compound & space group & case & theory & remark & result & measured \\
\hline
AgGaS2 & P-4m2 & - & SevenNet-0+D3(BJ) (machine-learned potential) & - & energy of formation -0.56 eV/atom & AgGaS2 (I-42d): formation enthalpy -302.8 kJ/mol, or -0.7846 eV/atom (298 K, EMF) \\
Sc2OsNi & P4/mmm & - & PBEsol & - & energy of formation -0.47 eV/atom & - \\
CoSbTe & Pmn21 & - & PBEsol with spin–orbit coupling & - & plasma energy 2.3 eV; root mean square Fermi speed 0.35 ×10⁶ m/s; coupling weighted logarithmic mean phonon energy 19 meV; coupling weighted root mean square phonon energy 23 meV; lambda times mean square phonon energy 56 meV²; phonon energy below which half of lambda lies 22 meV & - \\
BiOI/HfNCl van der Waals heterostructure & - & - & r²SCAN+rVV10 & - & binding energy 11.86 meV/Å²; spacing 3.56 Å; interface dipole 0.042 eV & - \\
Zr3SiO8 & I-42m & neutral vacancy on the silicon sublattice (V_Si), Si-rich growth conditions & r²SCAN & - & change of net moment 0.0 μB & - \\
alpha-zinc pyrovanadate & C2/c & molybdenum substitutional on vanadium (Mo_V) & r²SCAN with HSE06 band edges & further charges may be stable & zero phonon line (hole capture at charge 0) 3.13 eV; relaxation energy (hole capture at charge 0) 0.63 eV; mean phonon energy (hole capture at charge 0) 84 meV; lower bound on the Huang Rhys factor (hole capture at charge 0) 7.6; classical barrier to nonradiative capture (hole capture at charge 0) 2.46 eV; emission peak if radiative (hole capture at charge 0) 2.49 eV & - \\
La3AgSiSe7 & P6_3 & - & r²SCAN & - & rms displacement at 298 K (Ag, c) 0.158 Å; rms displacement at 298 K (Ag, perpendicular to c) 0.105 Å; rms displacement at 298 K (La, c) 0.093 Å; rms displacement at 298 K (La, perpendicular to c) 0.094 Å; rms displacement at 298 K (Si, c) 0.082 Å; rms displacement at 298 K (Si, perpendicular to c) 0.094 Å & - \\
CaPdIn & P-62m & - & r²SCAN & - & reflectance (450 nm) 42 %; reflectance (550 nm) 59 %; reflectance (633 nm) 73 %; reflectance (650 nm) 72 % & - \\
Mn2GaCrO6 & P1 & - & r²SCAN+U & - & mean electron mass 4.50 m_e & - \\
Sc4Rh3Al & P4/mmm & - & r²SCAN & - & states at the Fermi level 0.48 per eV per atom & - \\
Er(OH)2Br & P21/m & - & r²SCAN+rVV10 & - & mean electron mass 1.10 m_e & - \\
Na2CdGeTe2Se2 & C2 & - & LAK & doubtful: it includes the strain energy of another functional's geometry & energy of formation -0.67 eV/atom & - \\
RhAsSe & Pca21 & - & r²SCAN & - & bulk over shear modulus 1.55; longitudinal sound speed 5.73 km/s; transverse sound speed 3.37 km/s; mean sound speed 3.74 km/s; Debye temperature 427 K; minimum lattice thermal conductivity 1.0 W/(m K) & - \\
Nd2ZnIrO6 & P2_1/c & - & r²SCAN & 4f moments left out & largest atomic moment 0.45 μB; magnetisation 0.00 T; lead of parallel spins over the best other order -3 meV per magnetic atom & ordered moment 2.4 μB (monoclinic double perovskite, for Nd, 4 K, neutron powder diffraction) \\
Ca5Al4 & C2/m & - & r²SCAN & - & plasma frequency 2.53 eV; rms Fermi velocity 3.38 ×10⁵ m/s; resistivity times mean free path 28.4 ×10⁻¹⁶ Ω m²; lowest plasma frequency 1.96 eV; highest plasma frequency 3.03 eV; resistivity times mean free path along best axis 20.9 ×10⁻¹⁶ Ω m² & - \\
Tl3U2NpTe6 & C2/m & - & r²SCAN+rVV10 & - & nearest neighbours (Np–Te) 3.16 Å; nearest neighbours (U–Te) 3.16 Å; nearest neighbours (Tl–Te) 3.44 Å & - \\